DFT results

- Sr3BCNCl2 (Pnma, #62), T/K = 600: DFT-r2SCAN heat-carrier mean free path (median) 2.7 nm, median vg (heat carriers) 2.0 km/s, median lifetime of heat-carrying phonons 1.5 ps
- Zr3Cu2Al (P4/mmm, #123): DFT-r2SCAN ρ 6.61 g/cm³
- Au3Pd (I4/mmm, #139): DFT-r2SCAN ρ 17.21 g/cm³, ⟨dNN⟩ 2.858 Å, a 4.122 Å, length of lattice vector c 7.923 Å, mean bond length between the Pd site and its 12 nearest neighbours 2.877 Å
- K4HI2Cl (P2/m, #10): r²SCAN+rVV10 average atomic basin volume of potassium from Bader analysis 23.3 Å^3, average atomic basin volume of hydrogen from Bader analysis 28.4 Å^3, average atomic basin volume of iodine from Bader analysis 58.1 Å^3, average atomic basin volume of chlorine from Bader analysis 40.3 Å^3
- monoclinic ZrO2 (P21/c, #14), nitrogen-aluminum pair (N_O–Al_Zr): DFT-HSE06 (remark: Al_Zr–N_O(+6) has rearranged away from the named sites; Al_Zr–N_O(+6) may not be converged; the host may rearrange around Al_Zr(+1)) Eb (Fermi level at the host's own trapped hole's level, > 0 is attractive) 3.39 eV
- WMo4Al (C2/m, #12): DFT-r2SCAN DOS at EF 0.50 per eV per atom
- BiMgO(PO4) (P21/c, #14): DFT-r2SCAN electron m* (∥ b) 0.83 m₀, conduction-band effective mass at 22° from [101] 1.5 m₀, me* along [10−1] 3.4 m₀
- Cu2MnAl Heusler alloy (Fm-3m, #225), dilute Y impurity: DFT-r2SCAN (remark: it replaces Mn; with a chemical potential of -0.19 eV for the replaced atom) heat of solution with respect to the pure elemental solute 0.53 eV
- ordered Mg0.5Zn0.5S (Pmc21, #26): PBEsol+D3(BJ) (remark: doubtful: it includes the strain energy of another functional's geometry) enthalpy of formation -1.17 eV/atom
- Si2BAs (I-42d, #122): DFT-r2SCAN ρ 3.63 g/cm³, decomposition energy ΔEd (compound minus competing phases) 20 meV per atom, cohesive energy Ec 4.69 eV/atom
- MoAu3Zn2 (P4/mmm, #123): DFT-r2SCAN average volume per atom 15.8 A^3/atom
- chalcopyrite CuGaTe2, -0.75% uniaxial deformation along [001]: GLLB-SC calculated band gap 0.94 eV [experimental value: unstrained CuGaTe2 (I-42d): band gap = 1.2 eV]
- Gd6IrCl11 (C2/m, #12): r²SCAN+rVV10 average atomic basin volume of gadolinium from Bader analysis 17.5 Å^3, average atomic basin volume of iridium from Bader analysis 34.5 Å^3, average atomic basin volume of chlorine from Bader analysis 27.4 Å^3
- Ni2V2O7 (C2/m, #12): r²SCAN+rVV10 highest spin moment of any atom 1.661 μ_B
- elpasolite Cs2NaBiF6 (Fm-3m, #225): DFT-r2SCAN incompressibility 37 GPa
- BaAlSi4O3N5 (Cmc21, #36), T/K = 300: DFT-r2SCAN heat-carrier mean free path (median) 3.6 nm, median vg (heat carriers) 2.4 km/s, median lifetime of heat-carrying phonons 1.6 ps
- Ga2AlN3 (Imm2, #44), substitutional nickel on the gallium site (Ni_Ga): DFT-HSE06 charge-state transition level (+/0) referenced to the VBM 0.01 eV, charge-state transition level (+/0) under the CBM 3.76 eV, charge-state transition level (0/−) referenced to the VBM 1.88 eV, charge-state transition level (0/−) under the CBM 1.88 eV
- Ca2.5Sr1.5IrO6 (R-3c, #167), random substitutional alloy: DFT-r2SCAN E_mix 2.1 meV per atom, regular-solution coefficient of the mixing energy 0.025 eV per shared site, total spin moment per atom 0.09 μ_B/atom, ρ 5.81 g/cm³, excess volume relative to Vegard's law 0.3 %
- Na2MgSn (P63/mmc, #194), (10-11) surface, outermost layer Na, subsurface NaMg, from the bulk band edges: DFT-r2SCAN conduction band minimum below the vacuum level 2.65 eV
- alpha-CuInSe2, substitutional antimony on the indium site (Sb_In), 1 of 8 replaced: r²SCAN+D3(BJ) (remark: doubtful: it includes the strain energy of another functional's geometry) substitution energy E_sub 2.13 eV
- ordered LaPt2In0.5Ga1.5 (P-4m2, #115): DFT-r2SCAN avg. Bader charge (La) 1.69 e, avg. Bader charge (Pt) -1.28 e, avg. Bader charge (In) 0.47 e, avg. Bader charge (Ga) 0.42 e
- amorphous Ge2As3Se5, electrons trapped by the film itself, site-averaged: DFT-HSE06 (remark: this method missed its lab check; a learned potential made the glass; often inside a band) vertical level position in the gap measured from EV, charge change -1 to -2 1.64 eV, vertical (Franck–Condon) -1 → -2 transition level below the CBM 0.07 eV
- ScUBr6 (C2/m, #12): r²SCAN+rVV10 shifted to the HSE06 gap long-wavelength limit of the optical refractive index n∞ 2.02, electronic contribution to the dielectric constant 4.07, n at 589 nm 2.31, birefringence in the long-wavelength limit 0.172, birefringence at 589 nm 0.681, direct-transition absorption onset at α = 1 × 10⁴ cm⁻¹ 1.94 eV
- BaScCuSe3 (Cmcm, #63): DFT-HSE06 calculated band gap 1.49 eV
- AgCuIn10S16 (P-4m2, #115): r²SCAN+SOC spin-splitting energy ΔE (VB) 0.00 meV, linear-in-k valence-band spin-splitting parameter 0.11 eV Å, CB spin splitting 0.00 meV
- Mg8Pd2Al (C2/m, #12): DFT-r2SCAN Pd 4d electron count per atom (filled states) 9.7, occupied Pd 4d band center relative to the Fermi level -3.54 eV, Al 3p electron count per atom (filled states) 3.7, occupied Al 3p band center relative to the Fermi level -2.25 eV
- β-Ca3Al2N4, nitrogen self-interstitial (N_i), in the growth environment that most promotes this defect: r²SCAN with HSE06 band edges formation energy in the 0 charge state with the Fermi level at the valence band maximum 2.87 eV, formation energy in the -1 charge state with the Fermi level at the valence band maximum 4.62 eV, formation energy in the -3 charge state with the Fermi level at the valence band maximum 12.44 eV
- NbRhP (Pnma): DFT-r2SCAN incompressibility 246 GPa
- amorphous Sn23.3Ge6.2Zn3.1Al2.1O65.3: r²SCAN+rVV10 (remark: a learned potential made the glass) mass density 6.09 g/cm³
- ordered Hg0.5Zn0.5BeTe2 (I-4, #82): r²SCAN+rVV10 enthalpy of formation -0.39 eV/atom
- ordered AlTe0.25Se0.5S0.25 (P3m1, #156): SevenNet-l3i5+D3(BJ) (machine-learned potential) (remark: without LO-TO splitting) highest phonon wavenumber at q = 0 (without LO–TO splitting) 516 cm⁻¹
- SrZn2Sn2 (P21/m), (001) surface, ending in Zn over 2 Sn: DFT-r2SCAN work function φ 3.57 eV